| compound | symmetry | case | theory | remark | result | experimental value |
|---|---|---|---|---|---|---|
| PSeU | #129 | - | r²SCAN | - | calculated band gap 0.00 eV | - |
| Ir2ScSi2 | #139 | - | isotropic Eliashberg theory in PBEsol | - | isotropic Eliashberg Tc 0.1 K | - |
| rutile-type O2Si | - | - | HSE06@PBE | - | calculated band gap 7.66 eV | optical gap = 8.75 eV (single crystal, 290 K, optical absorption threshold) |
| KNiF4 | Cmcm | - | r²SCAN+U | - | E_hull (compound itself excluded from the hull) 85 meV per atom | - |
| Al2CuHo | #166 | - | r²SCAN | - | density ρ 6.66 g/cm³; E_hull (compound itself excluded from the hull) 18 meV per atom; D(EF) 0.54 per eV per atom | - |
| GeSb2Se2Te2 | #160 | two-dimensional structure, 1 layer | rev-vdW-DF2 | doubtful | cleavage energy Ecl 0.41 J m-2 | - |
| Li3AgCr2O8 | C2 | - | r²SCAN | - | formation enthalpy -1.87 eV per atom | - |
| AuKO2 | #71 | temperature: 300 | Boltzmann equation in PET-MAD, on a structure that the potential relaxed and DFT didn't | - | relative weight of the Wigner coherence term in κ_lat at 300 K (BTE with an ML interatomic potential) 5 %; 4-phonon scattering normalised by total scattering for heat-transporting modes at 300 K (phonon Boltzmann equation, MLFF) 17 %; mean free path above which phonons carry half of the heat at 300 K (Boltzmann transport, machine-learned potential) 7.5 nm | - |
| CdO6Sb2 | #162 | - | PBE | - | density ρ 6.21 g/cm³; E_hull (compound itself excluded from the hull) -68 meV per atom; cohesion energy 4.09 eV per atom | - |
| B2MnO6Sn | #148 | - | r²SCAN | - | formation enthalpy -2.28 eV per atom | - |
| BaH5IrSr | #115 | - | r²SCAN | - | average volume per atom 15.2 Å³/atom | - |
| TiTc2Al | Fm-3m | - | PET-OMAD | - | thermal pressure coefficient at 300 K from a machine-learning potential 4.36 MPa/K | - |
| otavite (CdCO3) | R-3c | +1.5% uniaxial strain along [0001] | HSE06 | - | calculated smallest valence-to-conduction band gap at the same k-point 5.622 eV | - |
| A7 Sb | - | at 1 GPa | PBEsol | - | ΔV/V0 -2.227 % | - |
| Au5Sr | #191 | - | r²SCAN | - | density ρ 13.92 g/cm³; D(EF) 0.33 per eV per atom | - |
| rutile GeO2 | - | (001) slab, 7.2 Å film | LDA | - | surface energy 2.64 J m-2 | - |
| B2LuO6Y | #2 | - | r²SCAN | - | density ρ 5.94 g/cm³; E_hull (compound itself excluded from the hull) 0 meV per atom; cohesion energy 7.14 eV per atom | - |
| HfLuO4Rb | #51 | - | HSEsol | - | formation enthalpy -3.23 eV per atom | - |
| Br3ClK4 | #221 | - | r²SCAN+rVV10 | - | density ρ 2.64 g/cm³; E_hull (compound itself excluded from the hull) 7 meV per atom; cohesion energy 3.23 eV per atom | - |
| CuFe3Pd2Sb3 | #67 | - | r²SCAN | - | density ρ 8.93 g/cm³; E_hull (compound itself excluded from the hull) 125 meV per atom; cohesion energy 3.83 eV per atom; D(EF) 0.47 per eV per atom | - |
| La3Sb2Th | #115 | - | r²SCAN | - | maximum atomic magnetic moment μ_max 0.20 Bohr magnetons; spontaneous magnetization 0.07 T; unsigned degree of spin polarisation at EF 37 %; magnetic energy difference ΔE = E_other − EFM (lowest-energy other order) 6.2 meV per magnetic atom | - |
| AlCoFeO4 | #74 | - | PBE+U | - | formation enthalpy -2.07 eV per atom | - |
| RbClO2 | Cmcm | - | r²SCAN | - | average volume per atom 20.0 Å³/atom | - |
| Mo2S6W | #8 | two-dimensional structure, 2 layers | PET-MAD-S 1.6+D3(BJ) (machine-learned potential) | - | cleavage energy Ecl 0.53 J m-2 | - |